formula; space group; case; theory; remark; result; experiment
Y2ScFe9; R-3m, rhombohedral; -; DFT-r2SCAN; -; "site moments (Y) -0.50 μB; site moments (Sc) -0.61 μB"; -
MnRh3Al2; P4/mmm, tetragonal; -; DFT-r2SCAN; -; states at the Fermi level 0.24 per eV per atom; -
Nb2GaC MAX phase; -; -; DFT-r2SCAN; -; volume 14.4 Å³ per atom; -
MnCrI4; C2/m, monoclinic; -; r2SCAN+U+rVV10; -; net moment 0.17 μB per atom; -
thiogallate-type CdAl2Se4; -; -; r2SCAN+rVV10; -; "gap slope with pressure 68.5 meV/GPa; calculated gap slope with log volume -2.81 eV; calculated least direct gap slope with log volume -2.81 eV; hydrostatic bulk modulus 41.0 GPa"; bulk modulus 52.1 GPa (tetragonal, chalcopyrite type, Birch-Murnaghan fit)
SrPd3O4; Pm-3n, cubic; -; r2SCAN+rVV10; -; volume 12.3 Å³ per atom; volume 12.36 Å³/atom (diffraction)
a-Si0.64Mg0.24Al0.12O1.7; -; -; DFT-HSE06; a learned potential made the glass; calculated gap with tail states 5.563 eV; -
Hf3TiCN3; I4mm, tetragonal; -; DFT-PBEsol; -; "lowest optical phonon at the zone centre (negative if imaginary) 135.6 cm⁻¹; resistivity from phonons at 300 K (in the basal plane) 14.78 μΩ cm; resistivity from phonons at 300 K (along c) 32.59 μΩ cm; electron-phonon coupling constant λ 0.523; electrons' mean free path at 300 K 6.144 nm"; -
4H-SiC; P63mc; interstitial O next to interstitial O; DFT-HSE06; O_i–O_i(+2) can rearrange into a lower defect; "transition level above valence band (+2/0) 0.53 eV; transition level below conduction band (+2/0) 2.61 eV"; -
a-La0.51Ti0.27Al0.22O1.635; -; -; r2SCAN with HSE06's shift; a learned potential made the glass; "calculated Tauc gap 4.65 eV; refractive index at 633 nm 2.033"; -
Gd3Si2S8Br; C2/c, monoclinic; -; r2SCAN shifted to the HSE06 gap; -; "refractive index at 589 nm (at 4° from a) 2.43; refractive index at 589 nm (along b) 2.46; refractive index at 589 nm (nearly perpendicular to the ab plane) 2.49"; -
Ni3Mn2W(PO4)6; P1, triclinic; -; r2SCAN+U; -; "hole mass (at 21° from the normal to the bc plane) 3.1 m_e; hole mass (at 19° from c) 4.1 m_e; hole mass (at 20° from the normal to the ac plane) 8.2 m_e"; -
chalcopyrite CdSiAs2; I-42d, tetragonal; (100)-plane biaxial strain: -1.5%; DFT-PBEsol; -; volume 23.4 Å³ per atom; -
RhW on amorphous HfO2; -; -; r2SCAN with HSE06 band edges; "a learned potential made the glass; doubtful"; hole barrier 3.654 eV; -
K2Sn(NH2)6; R-3; -; DFT-r2SCAN; -; "electron Frohlich coupling 2.24; electron polaron binding 100 meV; electron polaron mass 0.70 m_e; hole Frohlich coupling 8.15; mean longitudinal polar phonon 43 meV"; -
2H-MoTe2; P63/mmc; -2% biaxial strain in the (0001) plane; r2SCAN+rVV10; -; volume 25.0 Å³ per atom; unstrained MoTe2 (P63/mmc): volume 24.96 Å³/atom (diffraction)
Cu3Si(1 0 1); I4/mmm, tetragonal; half a plane of Cu termination above Cu, Cu and Si; DFT-r2SCAN; -; tensile surface stress averaged over directions 0.4 N/m; -
Hf3B4; Immm, orthorhombic; -; DFT-r2SCAN; -; "vibrational free energy (50 K) 73 meV/atom; vibrational free energy (100 K) 71 meV/atom; vibrational free energy (200 K) 63 meV/atom; vibrational free energy (298 K) 47 meV/atom; vibrational free energy (600 K) -34 meV/atom; vibrational free energy (1000 K) -197 meV/atom"; -
Na4Ce3ThS8; R-3m; -; DFT-r2SCAN; -; "sizes of spin moments (with spin-orbit coupling, Ce) 1.07 μB; net spin moment (with spin-orbit coupling) 3.79 μB per formula unit"; -
Zn2MnO4; P4322, tetragonal; -; r2SCAN+U; -; "energy above hull 0.0 meV/atom; density 5.74 g/cm³"; -
NbFeRh2; I4/mmm, tetragonal; -; DFT-r2SCAN; -; net moment 0.00 μB per atom; -
Y2O3(110) on a PbSe(110) substrate; -; -; r2SCAN+rVV10 with HSE06 band edges; -; valence offset (film less substrate) -2.44 eV; -
Y4AsTeSe2; P2/m, monoclinic; -; r2SCAN+rVV10; -; "elastic constant (C44) 64.5 GPa; elastic constant (C55) 64.2 GPa; elastic constant (C66) 46.7 GPa; elastic constant (C15) -25.4 GPa; elastic constant (C25) 26.0 GPa; elastic constant (C35) 1.3 GPa"; -
SrCoRuO6(11-22); P312, trigonal; O termination above 2 O, from the bulk band edges; r2SCAN+U; -; surface electron affinity 5.98 eV; -